DFT results

We ran r2SCAN on Sr2InTaO6 (P21/c) and found that its vibrational contribution to the entropy at 50 K is 17 J/(mol K), its vibrational contribution to the entropy at 100 K is 65 J/(mol K), its vibrational contribution to the entropy at 200 K is 159 J/(mol K), its vibrational contribution to the entropy at 298 K is 234 J/(mol K), its vibrational contribution to the entropy at 600 K is 389 J/(mol K) and its vibrational contribution to the entropy at 1000 K is 512 J/(mol K).

We ran r2SCAN on PuRhIrGe2 (I-4m2) and found that its E_above_hull is 0.0 meV atom⁻¹, its cohesive energy of the solid is 5.51 eV atom⁻¹, its D(E_F) is 0.52 per eV per atom, its bare electronic specific heat coefficient γ is 6.10 mJ/(mol K²), its density is 12.68 g/cm³ and its formation energy with SOC is -0.769 eV atom⁻¹.

When B4Cr3O12Pb (R32) is calculated with r2SCAN+U, the E_above_hull is 40 meV atom⁻¹, the D(E_F) is 0.04 per eV per atom, the bare electronic specific heat coefficient γ is 2.0 mJ/(mol K²), the density is 5.04 g/cm³ and the formation energy with SOC is -2.365 eV atom⁻¹.

We ran r2SCAN on FeSi2Y (P21/m) and found that its E_above_hull is 0.0 meV atom⁻¹, its cohesive energy of the solid is 5.16 eV atom⁻¹, its D(E_F) is 0.37 per eV per atom, its bare electronic specific heat coefficient γ is 3.48 mJ/(mol K²) and its density is 5.15 g/cm³.

When NSc2Ti6 (Fm-3m) (-3% uniaxial strain parallel to [001]) is calculated with PBEsol+DMFT, the Sommerfeld constant is 36.585 mJ/(mol K²).

We ran PBEsol+DMFT on cubic perovskite CaO3V and found that its Sommerfeld constant is 7.030 mJ/(mol K²). In experiments on CaO3V (Pnma), the Sommerfeld coefficient is 9.25 mJ/(mol K²) (below 20 K, by heat-pulse calorimetry, on a polycrystal).

When LiMnFeO4 (Imma) is calculated with r2SCAN+U, the vibrational contribution to the entropy at 50 K is 2.8 J/(mol K), the vibrational contribution to the entropy at 100 K is 16.1 J/(mol K), the vibrational contribution to the entropy at 200 K is 58.1 J/(mol K), the vibrational contribution to the entropy at 298 K is 102.2 J/(mol K), the vibrational contribution to the entropy at 600 K is 204.4 J/(mol K) and the vibrational contribution to the entropy at 1000 K is 288.4 J/(mol K).

We ran r2SCAN on Ni8PtZr3 (R3m) and found that its E_above_hull is 29 meV atom⁻¹, its cohesive energy of the solid is 5.50 eV atom⁻¹, its D(E_F) is 0.67 per eV per atom, its bare electronic specific heat coefficient γ is 19.0 mJ/(mol K²), its density is 9.81 g/cm³ and its formation energy with SOC is -0.499 eV atom⁻¹.

We ran r2SCAN+rVV10 on BaSr2Te3 (P-3m1) and found that its heat capacity C_v at 50 K is 86.4 J/(mol K), its heat capacity C_v at 100 K is 128.4 J/(mol K), its heat capacity C_v at 200 K is 144.0 J/(mol K), its heat capacity C_v at 298 K is 147.0 J/(mol K), its heat capacity C_v at 600 K is 148.8 J/(mol K) and its heat capacity C_v at 1000 K is 149.4 J/(mol K).

When Cu4PaPd (F-43m) is calculated with r2SCAN, the E_above_hull is 0.0 meV atom⁻¹, the cohesive energy of the solid is 4.61 eV atom⁻¹, the D(E_F) is 0.63 per eV per atom, the bare electronic specific heat coefficient γ is 8.94 mJ/(mol K²), the density is 11.36 g/cm³ and the formation energy with SOC is -0.293 eV atom⁻¹.

We ran PBEsol+DMFT on CNi3 (P6322) and found that its Sommerfeld constant is 7.520 mJ/(mol K²).

When ZrMnCoGe (F-43m) (+3% biaxial strain in the (001) plane) is calculated with PBEsol+DMFT, the Sommerfeld constant is 4.132 mJ/(mol K²).